DFT results

I6InK2Rb3 (C2/m)
functional: r2SCAN+rVV10
energy above hull: 16 meV/atom
cohesive energy: 2.80 eV/atom
density: 3.68 g/cm³
formation energy with spin-orbit coupling: -1.476 eV/atom

LiPd(IO3)4 (P-1)
functional: r2SCAN+rVV10
calculated band gap: 1.09 eV

HfNbO4 (I4_1md)
functional: DFT-r2SCAN
hole mass (in the ab plane): 2.1 m_e
hole mass (along c): 36 m_e

O8PuSc2Y (Cmmm)
functional: DFT-r2SCAN
volume: 13.2 Å³ per atom

LiMo6S8 (R-3), (11-20) facet
functional: DFT-r2SCAN
surface energy: 0.53 J/m²

BrH phase III
functional: HSE06+D3
lattice constant a: 6.598 Å
lattice constant b: 5.411 Å
lattice constant c: 5.611 Å
density: 2.683 g/cm³
mean distance to the nearest neighbour: 1.438 Å
shortest distance from H to its first shell of neighbours: 1.438 Å
experiment: a = 6.12, b = 5.44, c = 5.614 Å (diffraction, on the paper's own axes); BrH (cubic, Fm-3m): density 2.78 g/cm³ (100 K)

P2/c ScNbO4(110) with a P4_12_12 SiO2(001) overlayer, lattice match 2
functional: r2SCAN+rVV10
shortest distance across: 1.63 Å

AgScSe2 (P3m1)
functional: PET-OMAD-S+D3(BJ) (machine-learned potential)
bulk modulus: 71 GPa

AgBr6Ta (C2/m)
functional: DFT-HSE06
calculated layer band gap: 2.02 eV

H2NaPd (P4/mmm)
functional: DFT-r2SCAN
mean Bader charge (Na): 0.83 e
mean Bader charge (Pd): -0.22 e
mean Bader charge (H): -0.31 e

C11H12O2 (P-1)
functional: r2SCAN+rVV10
volume: 8.3 Å³ per atom

ZrZn2In (P4/mmm)
functional: DFT-r2SCAN
electrons per atom (filled shells, In 5p): 2.8
band centre from the Fermi level (filled shells, In 5p): -3.06 eV

CaI5K2Li (Cmc2_1)
functional: r2SCAN+rVV10
field gradient Vzz (Li): 0.095 ×10²¹ V/m²
field gradient's asymmetry (Li): 0.47
quadrupole coupling size (Li): 0.092 MHz
highest NQR line (Li): 0.048 MHz
field gradient Vzz (Ca): -1.22 ×10²¹ V/m²
field gradient's asymmetry (Ca): 0.49

KRu11O44(IO3) (P1)
functional: optB86b-vdW
density: 3.54 g/cm³

I4NbORb (C2)
functional: r2SCAN+rVV10
field gradient Vzz (Rb): 2.50 ×10²¹ V/m²
field gradient's asymmetry (Rb): 0.33
quadrupole coupling size (Rb): 8.08 MHz
highest NQR line (Rb): 4.11 MHz
field gradient Vzz (Nb): -11.6 ×10²¹ V/m²
field gradient's asymmetry (Nb): 0.20

NiPV (P-62m)
functional: PBEsol+DMFT
largest lasting moment of a d shell in the paramagnet: 0.534 μB
largest instantaneous moment of a d shell: 1.971 μB

half-Heusler AuErSn (F-43m), at T = 300 K
functional: DFT-r2SCAN
frequency below which heat is carried (50%): 45 cm-1
frequency below which heat is carried (90%): 115 cm-1

BaU2Te5 (I4/mcm)
functional: r2SCAN+rVV10
electron density of states mass: 5.1 m_e
effective density of conduction states at 300 K: 2.9e+20 per cm³
distance to the next conduction band of its spin: 0.10 eV
hole mass: 0.44 m_e
hole density of states mass: 0.53 m_e
effective density of valence states at 300 K: 9.8e+18 per cm³

Ca2La3O14Sb3 (R-3m)
functional: DFT-r2SCAN
mean phonon frequency (Ca): 222 cm-1
mean phonon frequency (La): 136 cm-1
mean phonon frequency (Sb): 237 cm-1
mean phonon frequency (O): 419 cm-1

quartz-type BAsO4 (P3121), electrons
functional: HSE06 + spin-orbit coupling
Seebeck coefficient at 600 K (doping 1e+18 per cm³): -520 μV/K
Seebeck coefficient at 600 K (doping 1e+19 per cm³): -324 μV/K
Seebeck coefficient at 600 K (doping 1e+20 per cm³): -145 μV/K

Pd5SbAs (P4/mmm)
functional: DFT-r2SCAN
colour CIELAB (L*): 79
colour CIELAB (a*): 0.00
colour CIELAB (b*): 7
colour CIELAB (C*): 7

CGa2OTi4 (P-3m1)
functional: DFT-r2SCAN
absorption of a small sphere in water (400 to 700 nm): 16 μm²/μm³
absorption of a small sphere in water (700 to 1350 nm): 4.7 μm²/μm³

Ba2HO22P6V3 (P-1)
functional: r2SCAN+U
bulk over shear modulus: 1.88
longitudinal sound speed: 5.97 km/s
transverse sound speed: 3.33 km/s
mean sound speed: 3.71 km/s
Debye temperature: 472 K
minimum lattice thermal conductivity: 1.3 W/(m K)

AlGeLa3 (Pmc2_1), (121) facet
functional: DFT-r2SCAN
surface energy: 0.93 J/m²

Hf3ZrO8 (I-42m)
functional: DFT-r2SCAN
remark: without LO-TO splitting
highest zone-center phonon: 718 cm⁻¹

HoTi2Ga4 (I4/mmm)
functional: DFT-r2SCAN
shear modulus: 63.1 GPa
Young's modulus: 157 GPa
Poisson ratio: 0.25
density: 7.30 g/cm³
hydrostatic bulk modulus: 103 GPa
universal anisotropy index: 0.41

BixEu1−xVO4 (x = 0.5) (I4_1/amd), randomly mixed alloy
functional: DFT-r2SCAN
mean nearest neighbour distances (Bi–O): 2.44 Å
mean nearest neighbour distances (Eu–O): 2.42 Å

O9Ra3Re2 (R-3m)
functional: DFT-r2SCAN
resistivity times mean free path along worst axis: 192 ×10⁻¹⁶ Ω m²
spin polarisation of current: 97 %

Amm2 BaTiO3(010) with a C2 BaTi2O5(10-1) overlayer
functional: r2SCAN+rVV10
work of separation: 2.04 J/m²
shortest distance across: 1.87 Å
interface dipole: 0.241 eV

Fe3O12Sr4Zn (Im-3m)
functional: r2SCAN+U
interband ε2 (3 eV): 7.7
interband ε2 (5 eV): 1.6

CaLa2O6Ti (P2_1/c), (10-1) facet, O termination above O and O
functional: DFT-r2SCAN
outer atoms move out from slab middle (O): -0.30 Å

Ga4La3Si2 (C2/m)
functional: DFT-r2SCAN
elastic constant (C44): 68.3 GPa
elastic constant (C55): 54.4 GPa
elastic constant (C66): 67.6 GPa
elastic constant (C15): -18.8 GPa
elastic constant (C25): 1.9 GPa
elastic constant (C35): -12.7 GPa